First-principles data

rhombohedral CrIn3Mg2S8 in R-3m was studied in r2SCAN, where its ∂Eg/∂p equals 17.1 meV/GPa, its computed band-gap deformation potential dE_g/d ln V equals -1.28 eV, its computed derivative of the smallest direct gap with respect to ln V equals -0.92 eV, its relative change in magnetic moment per unit volumetric strain, (dM/M)/(dV/V) equals 0.34 and its bulk modulus under hydrostatic loading equals 75.2 GPa.
cubic CdS(110) with a cubic Ag(110) overlayer was studied in r²SCAN+rVV10 (remark: this method failed a lab check: work of separation), where its interface separation energy equals 1.09 J m⁻².
Within r²SCAN0, monoclinic Ag5YBa2S6 in C2/m (-0.5% biaxial strain in the (010) plane) is found to have a computed energy band gap of 3.00 eV.
Within r2SCAN, tetragonal Sn2ZnGd in P4/nmm is found to have a one-dimensional rms displacement of Gd atoms at 0 K of 0.035 Å, a one-dimensional rms displacement of Zn atoms at 0 K of 0.055 Å and a one-dimensional rms displacement of Sn atoms at 0 K of 0.044 Å.
monoclinic Sn3In2F8 in C2/c was studied in r²SCAN+rVV10 and r²SCAN, where its wavenumber of the most intense infrared band equals 158 cm-1, its infrared intensity IIR of the strongest IR-active phonon equals 818 km/mol, its total infrared intensity equals 4251 km/mol and its maximum polar LO phonon wavenumber equals 479 cm-1.
triclinic C8H6F3NO in P-1 (at 1.5 GPa) was studied in GW (G0W0 from HSE06), where its computed energy band gap equals 6.11 eV.
Within r2SCAN, hexagonal GaPtPdLa in P-6m2 is found to have a volume per atom of 20.6 Å³ per atom.
orthorhombic AgErSe2 in P2_12_12_1 was studied in HSE06 (remark: 4f levels left out), where its computed energy band gap equals 2.03 eV.
triclinic Sn2PuNaCl8 in P-1 was studied in r²SCAN+rVV10, where its Sn–Cl nearest-neighbor distance equals 2.57 Å, its Pu–Cl nearest-neighbor distance equals 2.71 Å and its Na–Cl nearest-neighbor distance equals 2.76 Å.
FeRhAl2 in P-3m1 was studied in r2SCAN (remark: the magnetic order is undecided), where its magnetization M equals 0.65 Bohr magnetons per atom.
monoclinic MnNaBrF2 in P2_1/m was studied in r²SCAN+U, where its me*[010] equals 0.41 m0, its effective electron mass at 4° to the [10−1] direction equals 0.43 m0 and its effective electron mass at 16° to the [101] direction equals 0.44 m0.
triclinic TiMgLuH7 in P-1 was studied in r²SCAN+rVV10, where its ρ_calc equals 5.17 g cm⁻³, its energy relative to competing phases equals 47 meV per atom, its cohesive energy equals 3.26 eV/atom and its density of states at the Fermi energy equals 0.09 per eV per atom.
Within DD-RSH-CAM, N substituting for O in tetragonal V2ZrCaO8 in I-4m2 (site 8i at 0.2 0 0.66) (remark: further charges may be stable) is found to have an ε(+3/+2) − Ev of 2.27 eV, an Ec − ε(+3/+2) of 3.08 eV, an ε(+2/+1) − Ev of 2.36 eV, an Ec − ε(+2/+1) of 2.99 eV, an ε(+1/0) − Ev of 2.58 eV and an Ec − ε(+1/0) of 2.78 eV.
TiCu9In2 in R-3m was studied in r²SCAN + spin-orbit coupling, where its magnetocrystalline anisotropy energy per unit volume equals 0.013 MJ/m³ and its magnetocrystalline energy equals 0.014 meV per magnetic atom.
Within r2SCAN, monoclinic BaNaBO3 in C2/m is found to have a square root of the a-axis mean-square displacement of Na at 298 K of 0.105 Å, an rms displacement of Na along the b axis at 298 K of 0.109 Å, a r.m.s. amplitude of thermal vibration of Na along the c-axis at T = 298 K of 0.120 Å, a square root of the a-axis mean-square displacement of Ba at 298 K of 0.080 Å, an rms displacement of Ba along the b axis at 298 K of 0.089 Å and a r.m.s. amplitude of thermal vibration of Ba along the c-axis at T = 298 K of 0.100 Å.
Within SOGGA, orthorhombic FeZr2Hf4As2 in Amm2 (-3% uniaxial strain along [010]) is found to have a volume per atom of 18.0 Å³ per atom.
Within r²SCAN with HSE06 band edges, Cr substituting for Ga in monoclinic Ga2O3 (site 4i at 0.34 0 0.19, in the growth that favours it most) is found to have a formation energy for EF in the middle of the band gap of -0.03 eV.
Experiment gives unstrained GaInS3 (P61) a band gap of 2.73 eV (imaging spectroscopic ellipsometry). Within HSE06+D3(BJ), orthorhombic GaInS3 in Cmc2_1 (-3% uniaxial strain along [100]) is found to have a computed energy band gap of 2.98 eV.
tetragonal ZnCo3La2Ge4 in P-4m2 was studied in r2SCAN, where its zinc 3d occupation number per atom equals 9.9, its zinc 3d band centre (filled states only, Fermi level at zero) equals -7.59 eV, its germanium 4s occupation number per atom equals 1.4, its germanium 4s band centre (filled states only, Fermi level at zero) equals -8.77 eV, its germanium 4p occupation number per atom equals 3.1 and its germanium 4p band centre (filled states only, Fermi level at zero) equals -3.03 eV.
Within r²SCAN with HSE06 band edges, interstitial Y in KY3F10 in Fm-3m is found to have a 300 K emission peak width (FWHM) for capture of a VBM hole by the +2 charge state of 0.69 eV.
triclinic In6NbCs12As9 in P-1 was studied in r²SCAN+rVV10, where its average Cs Bader charge equals 0.70 e, its average Nb Bader charge equals 1.25 e, its average In Bader charge equals 0.27 e and its average As Bader charge equals -1.25 e.
A neutral missing Hf atom in TiAl3-type Ga3Hf (Hf-rich) was studied in r2SCAN, where its formation enthalpy equals 2.31 eV.
CaMnO2Cl in C2/m was studied in r²SCAN+U, where its spacing between the uppermost valence band and the next one of like spin equals 0.50 eV.
Within r2SCAN, the (301) surface of Pd2Se in Pnma is found to have a surface energy per unit area of 0.56 J m⁻².